First-principles data

BF3 (space group P21/c) by r²SCAN+rVV10 => volume 12.5 Å³ per atom [experiment: BF3 (P-1): volume 14.54 Å³/atom (diffraction)]
SrTiO$_3$ (110)/Sr$_2$Nb$_2$O$_7$ (010) junction by r²SCAN+rVV10 with HSE06 band edges => valence offset (film less substrate) 0.811 eV, conduction offset (film less substrate) 0.0944 eV
K$_2$MgPuS$_4$ (potassium magnesium plutonium sulfide) (space group P2/m) by r²SCAN shifted to the HSE06 gap => refractive index at long wavelengths 2.26, electronic permittivity 5.12, refractive index at 589 nm 2.51, birefringence at long wavelengths 0.260, birefringence at 589 nm 0.487, onset of direct absorption at 1 per μm 1.79 eV
La$_3$CoGaS$_7$ (lanthanum cobalt gallium sulfide) (space group P6$_3$) by r2SCAN meta-GGA => shear modulus 27.1 GPa, Young's modulus 70.3 GPa, Poisson ratio 0.30, density 4.67 g/cm³, hydrostatic bulk modulus 56.2 GPa, universal anisotropy index 1.3
dinickel boride (Ni$_2$B) (space group I4/mcm), [001] axis strained uniaxially by +2.4% by HISS => calculated band gap 0.00 eV [experiment: unstrained Ni2B (I4/mcm): band gap 0 eV (metallic, no gap)]
PtSi on AlP(001) by r²SCAN with HSE06 band edges (remark: this method failed a lab check: a barrier's change between two contacts on one III–V crystal; this method failed a lab check: a barrier's change between two nitrides or other such compounds on Si or Ge) => electron barrier 0.926 eV, hole barrier 1.33 eV
KLiFeCl$_4$ (potassium lithium iron chloride) (space group P2$_1$) by r²SCAN+U+rVV10 => Neel temperature 36 K, mean field temperature 70 K, Curie Weiss temperature -75 K, magnon bandwidth 9.2 meV, fastest magnon speed 4.1 km/s, slowest magnon speed 1.2 km/s
F-43m ThNiSn(110) on I-42d CuAlSe2(110) by r²SCAN+rVV10 with HSE06 band edges => valence offset (film less substrate) 0.983 eV, conduction offset (film less substrate) -1.09 eV
HgCdPo2 (space group Pnma) by HSE06+D3 => calculated least direct gap 0.16 eV, density 8.89 g/cm³, energy above competing phases 19 meV/atom
brannerite-type magnesium metavanadate, Dy substituting for Mg (Dy$_{\mathrm{Mg}}$), in the growth environment that most promotes this defect by r²SCAN with HSE06 band edges (remark: further charges may be stable) => formation energy with Fermi level at valence band top (charge +1) -1.92 eV, formation energy with Fermi level at valence band top (charge 0) 1.20 eV
Fe$_5$Si$_3$ (iron silicide) (space group Im$\bar{3}$m) by r2SCAN meta-GGA => density 7.28 g/cm³ [experiment: Fe5Si3 (hexagonal, P63/mcm): density 6.55 g/cm³]
LiLa$_2$AuO$_2$TeS (space group Pmm2), 1/1 superlattice by vdW-DF2 => formation energy -2.36 eV per atom
GdCuW$_2$O$_8$ (gadolinium copper tungsten oxide) (space group P$\bar{1}$) by r2SCAN meta-GGA => hole mass (at 7° from [110]) 7.5 m_e, hole mass (at 7° from [101]) 24 m_e, hole mass (at 4° from [011]) 32 m_e
Ba$_4$ZrO$_6$ (barium zirconium oxide) (space group R$\bar{3}$c) by r2SCAN meta-GGA => mean Bader basin volume (Ba) 24.5 Å³, mean Bader basin volume (Zr) 10.0 Å³, mean Bader basin volume (O) 15.7 Å³
amorphous Hf$_{16.67}$O$_{66.67}$Si$_{16.67}$, Ni interstitial defect (Ni$_{\mathrm{i}}$), average over sites by HSE06 hybrid DFT (remark: this method failed its lab check; a learned potential made the glass; the carrier often lies away from the defect) => transition level above valence band (+3/+2) 0.22 eV, transition level below conduction band (+3/+2) 5.72 eV
FeCoIr$_2$ intermetallic (space group I$\bar{4}$m2) by r2SCAN meta-GGA => states at Fermi level with spin-orbit coupling 0.89 per eV per atom, cohesive energy with spin-orbit coupling 5.53 eV/atom
K$_2$TiBr$_4$I$_2$ (space group C2/m) by r2SCAN meta-GGA (remark: doubtful) => hole mass (harmonic mean over directions) 1.336 m_e
Cs$_2$RbScF$_6$ (cesium rubidium scandium fluoride), (110) surface slab, around 13 Å in thickness, indices relative to the ordered structure's axes, outermost F exchanged for Cl by DFT (PBEsol) => mean distance to the nearest neighbour 2.322 Å, height between the outermost atoms 13.25 Å, distance from a replaced site to the nearest atom of the rest of the film 2.433 Å
TiTaGeC (space group P6$_3$mc) by r2SCAN meta-GGA => electrons per atom (filled shells, Ge 4p) 2.8, band centre from the Fermi level (filled shells, Ge 4p) -3.66 eV, electrons per atom (filled shells, C 2p) 3.3, band centre from the Fermi level (filled shells, C 2p) -4.56 eV
Y$_6$In$_2$C (yttrium indium carbide) (space group Fm$\bar{3}$m), (1 1 1) face, t$_{film}$ = 22.4 Å by HSE06 hybrid DFT (remark: doubtful: it includes the strain energy of another functional's geometry) => surface energy 1.00 J/m²
Ni$_{12}$Al$_4$C (nickel aluminum carbide) (space group P4/mmm) by r2SCAN meta-GGA => log moment slope with log volume 2.83, hydrostatic bulk modulus 201 GPa
PtPdAuGa (space group P4mm) by r2SCAN meta-GGA => elastic Debye temperature 228.2 K
CaMnTeO$_6$ (space group P312) by r²SCAN+U => field gradient Vzz (Ca) -1.65 ×10²¹ V/m², field gradient's asymmetry (Ca) 0.00, quadrupole coupling size (Ca) 1.63 MHz, highest NQR line (Ca) 0.349 MHz, field gradient Vzz (Mn) 0.79 ×10²¹ V/m², field gradient's asymmetry (Mn) 0.00
Fm-3m Pt(111) on R-3c Ba3W2O9(01-12) by r²SCAN+rVV10 (remark: this method failed a lab check: work of separation) => work of separation 0.793 J/m²
ScTi$_2$Se$_4$ (scandium titanium selenide) (space group C2/m) by r2SCAN meta-GGA => elastic constant (C44) 43.4 GPa, elastic constant (C55) 42.1 GPa, elastic constant (C66) 41.7 GPa, elastic constant (C15) -2.0 GPa, elastic constant (C25) 5.5 GPa, elastic constant (C35) 10.5 GPa
tetragonal scheelite BiVO4 (space group I41/a), (101) surface by r²SCAN+rVV10 => surface energy 0.64 J/m²
zirconium disilicide (ZrSi$_2$) (space group P6$_2$22) by DFT (PBEsol) => volume 16.3 Å³ per atom [experiment: ZrSi2 (Cmcm): volume 16.79 Å³/atom (diffraction)]
Y(CN$_2$)F (space group P2$_1$/m), absolute temperature 600 K by r2SCAN meta-GGA => cubic forces at classical thermal displacements percent of harmonic 20, four phonon percent of heat carrying phonons scattering 13, tunnelling percent of conductivity 17
WMo intermetallic (space group P4/nmm) by r2SCAN meta-GGA => volume 15.8 Å³ per atom
Pnma BiCuS2(001) on Fd-3m Ge(100) by r²SCAN+rVV10 => shortest distance across 2.42 Å
Y2Fe3Al (space group R-3m) by r2SCAN meta-GGA => density 5.89 g/cm³, energy above competing phases 55 meV/atom, cohesive energy 4.42 eV/atom, states at Fermi level 0.69 per eV per atom
MgHgZn$_2$Te$_4$ (magnesium mercury zinc telluride) (space group P3m1), neutral Zn on the Hg site (Zn$_{\mathrm{Hg}}$), vs. pure elements, 32 atoms/cell by revTPSS (remark: doubtful: it includes the strain energy of another functional's geometry) => formation energy -0.61 eV